DFT results

| Compound | Symmetry | Method | Result | lab value |
|---|---|---|---|---|
| Ti<sub>3</sub>O<sub>3</sub>N<sub>2</sub> | Cm, #8 | r2SCAN | G 89.6 GPa; Young's modulus (Y) 233 GPa; Poisson's ratio ν 0.30; density ρ 3.98 g cm⁻³; bulk modulus B 195 GPa; universal anisotropic index 0.51 | - |
| MgNi<sub>4</sub>Si<sub>6</sub> | I-42m, #121 | r2SCAN | G 22.0 GPa; Young's modulus (Y) 62.7 GPa; Poisson's ratio ν 0.43; density ρ 4.75 g cm⁻³; bulk modulus B 143 GPa; universal anisotropic index 26 | - |
| Ca<sub>2</sub>LaS<sub>3</sub> | P-3m1, #164 | r2SCAN | G 42.8 GPa; Young's modulus (Y) 106 GPa; Poisson's ratio ν 0.24; density ρ 3.65 g cm⁻³; bulk modulus B 67.6 GPa; universal anisotropic index 0.67 | - |
| Hf<sub>5</sub>Be<sub>2</sub>C<sub>4</sub> | P6<sub>3</sub>/mmc, #194 | r2SCAN | G 160 GPa; Young's modulus (Y) 381 GPa | - |
| SiSe<sub>2</sub> | P2<sub>1</sub>/c, #14 | r2SCAN+D4 | G 8 GPa; Young's modulus (Y) 20 GPa | - |
| YCo<sub>3</sub>Si<sub>2</sub> | Imma, #74 | r2SCAN | G 118 GPa; Young's modulus (Y) 292 GPa; Poisson's ratio ν 0.23; density ρ 6.70 g cm⁻³; bulk modulus B 182 GPa; universal anisotropic index 0.05 | - |
| Ir4Zn2SnGe | P4/mmm | r2SCAN | G 77.8 GPa; Young's modulus (Y) 210 GPa; Poisson's ratio ν 0.35; density ρ 15.6 g cm⁻³; bulk modulus B 230 GPa; universal anisotropic index 0.61 | - |
| MnIn<sub>3</sub>O<sub>6</sub> | R-3, #148 | r2SCAN+U | G 64.8 GPa; Young's modulus (Y) 172 GPa; Poisson's ratio ν 0.33; density ρ 6.60 g cm⁻³; bulk modulus B 165 GPa; universal anisotropic index 0.30 | - |
| LaCu<sub>2</sub>Al<sub>10</sub> | Fmmm, #69 | r2SCAN | G 43.3 GPa; Young's modulus (Y) 112 GPa; Poisson's ratio ν 0.29; density ρ 4.09 g cm⁻³; bulk modulus B 86.6 GPa; universal anisotropic index 0.63 | - |
| CoIr8 | I4/mmm | r2SCAN | G 214 GPa; Young's modulus (Y) 533 GPa | - |
| IrPd<sub>2</sub>Zn<sub>3</sub>Ga<sub>3</sub> | P-62m, #189 | r2SCAN | G 40.1 GPa; Young's modulus (Y) 110 GPa; Poisson's ratio ν 0.37; density ρ 10.1 g cm⁻³; bulk modulus B 129 GPa; universal anisotropic index 0.39 | - |
| Ca<sub>2</sub>FeO<sub>3</sub>Cl | P4/nmm, #129 | r2SCAN+U | G 45.2 GPa; Young's modulus (Y) 111 GPa; Poisson's ratio ν 0.23; density ρ 3.61 g cm⁻³; bulk modulus B 57.8 GPa; universal anisotropic index 1.3 | - |
| Zr<sub>2</sub>FeAu | P4/mmm, #123 | r2SCAN | G 26.8 GPa; Young's modulus (Y) 75.2 GPa; Poisson's ratio ν 0.40; density ρ 9.82 g cm⁻³; bulk modulus B 128 GPa; universal anisotropic index 0.39 | - |
| LaW<sub>2</sub>Si<sub>2</sub>C | P4/mmm, #123 | r2SCAN | G 122 GPa; Young's modulus (Y) 300 GPa; Poisson's ratio ν 0.23; density ρ 9.72 g cm⁻³; bulk modulus B 184 GPa; universal anisotropic index 0.25 | - |
| ZrGe<sub>2</sub>O<sub>6</sub> | P-31m, #162 | r2SCAN+rVV10 | G 127 GPa; Young's modulus (Y) 324 GPa | - |
| Mo2Zn3Ge | P4132 | r2SCAN | G 83 GPa; Young's modulus (Y) 216 GPa | - |
| LaPd<sub>4</sub>In<sub>2</sub> | I4/mmm, #139 | r2SCAN | G 33 GPa; Young's modulus (Y) 89 GPa | - |
| MnFe<sub>3</sub>Co<sub>8</sub>Ga<sub>4</sub> | R-3m, #166 | r2SCAN | G 104 GPa; Young's modulus (Y) 265 GPa; Poisson's ratio ν 0.28; density ρ 8.85 g cm⁻³; bulk modulus B 198 GPa; universal anisotropic index 1.2 | - |
| Sr2Au4InSi3 | P-4m2 | r2SCAN | G 32.7 GPa; Young's modulus (Y) 87.2 GPa; Poisson's ratio ν 0.33; density ρ 9.16 g cm⁻³; bulk modulus B 86.9 GPa; universal anisotropic index 0.17 | - |
| ordered ZnIn<sub>0.5</sub>Ga<sub>2.5</sub> | Immm, #71 | r2SCAN | G 11.4 GPa; Young's modulus (Y) 32.1 GPa; Poisson's ratio ν 0.40; density ρ 6.66 g cm⁻³; bulk modulus B 54.8 GPa; universal anisotropic index 0.68 | - |
| Ti<sub>6</sub>Sn<sub>2</sub>N | P-3m1, #164 | r2SCAN | G 43.3 GPa; Young's modulus (Y) 117 GPa; Poisson's ratio ν 0.35; density ρ 6.15 g cm⁻³; bulk modulus B 131 GPa; universal anisotropic index 3.3 | - |
| triclinic FeVO<sub>4</sub> | P-1, #2 | r2SCAN+U | G 43.4 GPa; Young's modulus (Y) 113 GPa; Poisson's ratio ν 0.31; density ρ 3.64 g cm⁻³; bulk modulus B 94.9 GPa; universal anisotropic index 0.39 | density 3650 kg/m³, bulk modulus 80 GPa (give or take 4, by x-ray diffraction under pressure, on a single crystal) |
| NaCl-type GdAs | - | r2SCAN+rVV10 | G 55.9 GPa; Young's modulus (Y) 136 GPa; Poisson's ratio ν 0.22; density ρ 7.65 g cm⁻³; bulk modulus B 80.3 GPa; universal anisotropic index 0.67 | - |
| CsLa<sub>7</sub>Ge<sub>3</sub>Te<sub>5</sub> | P2<sub>1</sub>/m, #11 | r2SCAN | G 26 GPa; Young's modulus (Y) 65 GPa | - |
| MoBeB | P6<sub>3</sub>/mmc, #194 | r2SCAN | G 216 GPa; Young's modulus (Y) 509 GPa | - |
| U<sub>2</sub>O(PO<sub>4</sub>)<sub>2</sub> | Cmce, #64 | r2SCAN+U | G 36.5 GPa; Young's modulus (Y) 100 GPa; Poisson's ratio ν 0.37; density ρ 5.51 g cm⁻³; bulk modulus B 131 GPa; universal anisotropic index 1.4 | - |
| MgRh<sub>4</sub>Al<sub>3</sub> | P4/mmm, #123 | r2SCAN | G 114 GPa; Young's modulus (Y) 286 GPa; Poisson's ratio ν 0.25; density ρ 7.97 g cm⁻³; bulk modulus B 192 GPa; universal anisotropic index 0.00 | - |
| Ba<sub>2</sub>Ag<sub>3</sub>Al<sub>5</sub> | Ibam, #72 | r2SCAN | G 26.2 GPa; Young's modulus (Y) 67.9 GPa; Poisson's ratio ν 0.30; density ρ 5.15 g cm⁻³; bulk modulus B 55.9 GPa; universal anisotropic index 0.77 | - |
| Pd<sub>8</sub>Bi<sub>2</sub>As | P4/mmm, #123 | r2SCAN | G 26.5 GPa; Young's modulus (Y) 74.9 GPa; Poisson's ratio ν 0.41; density ρ 11.9 g cm⁻³; bulk modulus B 142 GPa; universal anisotropic index 0.39 | - |
| CuVS3 | Pnma | r2SCAN | G 25.0 GPa; Young's modulus (Y) 64.4 GPa; Poisson's ratio ν 0.29; density ρ 3.88 g cm⁻³; bulk modulus B 48.7 GPa; universal anisotropic index 1.1 | - |
| KTb<sub>2</sub>CuSe<sub>4</sub> | Cmcm, #63 | r2SCAN | G 28 GPa; Young's modulus (Y) 71 GPa | - |
| ordered Ba<sub>0.5</sub>Sr<sub>0.5</sub>Mg | Fm-3m, #225 | r2SCAN | G 11.6 GPa; Young's modulus (Y) 28.8 GPa; Poisson's ratio ν 0.24; density ρ 2.88 g cm⁻³; bulk modulus B 18.6 GPa; universal anisotropic index 1.7 | - |